Calculated properties

| crystal | symmetry | system | theory | result | observed |
|---|---|---|---|---|---|
| Mo2SnN (molybdenum tin nitride) | R3m | - | PBEsol+DMFT | linear specific heat coefficient γ 7.644 mJ/(mol K²) | - |
| AuSn with Pt on 1 of 10 Au sites | - | - | DFT-r2SCAN | relative formation volume ΔV_f/V_elements 1.10 %; ΔH_f -0.2367 eV/atom; signed distance to the convex hull of competing phases (negative if stable) 0.0037 eV/atom | - |
| In2MoO5 | Pnma | - | PET-OMat, harmonic, at constant volume, on a structure that the potential relaxed and DFT didn't | harmonic phonon heat capacity at 298 K calculated with a machine-learned potential 161.6 J/(mol K) | - |
| Ca2Lu2Sn2O (calcium lutetium tin oxide) | I4/mmm | - | DFT-r2SCAN | formation energy relative to the convex hull 0.0 meV/atom; E_coh 4.70 eV atom⁻¹; total DOS at the Fermi energy 0.06 per eV per atom; band value of the electronic specific heat coefficient 1.05 mJ/(mol K²); crystal density 6.51 g/cm^3; formation energy E_f calculated with spin–orbit coupling (SOC) -1.531 eV atom⁻¹ | - |
| V3S3SeTe2 | Cm | - | PBEsol+DMFT | linear specific heat coefficient γ 43.623 mJ/(mol K²) | - |
| NiIn2Sb3 (nickel indium antimonide) | P2 | - | PET-MAD, harmonic, on a structure that the potential relaxed and DFT didn't | first phononic band gap edge ratio from a machine-learned interatomic potential (upper/lower, 1 when there is no gap) 1.04; E_ZP (ML potential) 23.3 meV/atom; vibrational entropy at 298 K from a machine-learning potential 249.0 J/(mol K) | - |
| Co3RhAs4 | Pm | - | PBEsol+DMFT | linear specific heat coefficient γ 14.672 mJ/(mol K²) | - |
| ordered Zr0.25Ti0.75N | Cmmm | - | DFT-r2SCAN | C_V,m at 50 K 2.8 J/(mol K); C_V,m at 100 K 12.8 J/(mol K); C_V,m at 200 K 29.0 J/(mol K); C_V,m at 298 K 37.8 J/(mol K); C_V,m at 600 K 46.2 J/(mol K); C_V,m at 1000 K 48.6 J/(mol K) | - |
| BiZrO4 (bismuth zirconium oxide) | P-1 | - | DFT-r2SCAN | S_vib at 50 K 10.8 J/(mol K); S_vib at 100 K 36.0 J/(mol K); S_vib at 200 K 87.6 J/(mol K); S_vib at 298 K 131.4 J/(mol K); S_vib at 600 K 223.2 J/(mol K); S_vib at 1000 K 297.0 J/(mol K) | - |
| Pd5CuAs | P4/mmm | - | DFT-r2SCAN | formation energy relative to the convex hull 13 meV/atom; E_coh 4.14 eV atom⁻¹; total DOS at the Fermi energy 0.41 per eV per atom; band value of the electronic specific heat coefficient 6.79 mJ/(mol K²); crystal density 10.47 g/cm^3 | - |
| AuIn3Ga3Ge2 | P-62m | - | DFT-r2SCAN | formation energy relative to the convex hull 141 meV/atom; E_coh 2.95 eV atom⁻¹; total DOS at the Fermi energy 0.34 per eV per atom; band value of the electronic specific heat coefficient 7.20 mJ/(mol K²); crystal density 7.94 g/cm^3; formation energy E_f calculated with spin–orbit coupling (SOC) 0.032 eV atom⁻¹ | - |
| Al2HfVN4 | R3m | on the lattice of Cr2HfVN4 | PBEsol+DMFT | linear specific heat coefficient γ 7.104 mJ/(mol K²) | - |
| nickel diselenide (NiSe2) | Pa-3 | - | PBEsol+DMFT | linear specific heat coefficient γ 7.218 mJ/(mol K²) | Sommerfeld coefficient 8.49 mJ/(mol K²) (by heat capacity) |
| Ti2Co3RhIn2 intermetallic | P-4m2 | - | r2SCAN+DMFT at 600 K with a fixed double counting | percentage of magnetic-ion-derived states at the poorer edge of the DMFT gap E_g, reported as 0 if E_g is zero or set by a wide band 0.00 %; electronic heat capacity coefficient by DMFT 42.4 mJ/(mol K²) | - |
| Hf3CoGa3Ge2 (hafnium cobalt gallium germanide) | P-62m | - | DFT-r2SCAN | formation energy relative to the convex hull 91 meV/atom; E_coh 4.91 eV atom⁻¹; total DOS at the Fermi energy 0.39 per eV per atom; band value of the electronic specific heat coefficient 8.37 mJ/(mol K²); crystal density 10.61 g/cm^3; formation energy E_f calculated with spin–orbit coupling (SOC) -0.462 eV atom⁻¹ | - |
| Fe4PtNi intermetallic | Cmmm | -0.8% (001) biaxial strain | PBEsol+DMFT | linear specific heat coefficient γ 100.86 mJ/(mol K²) | - |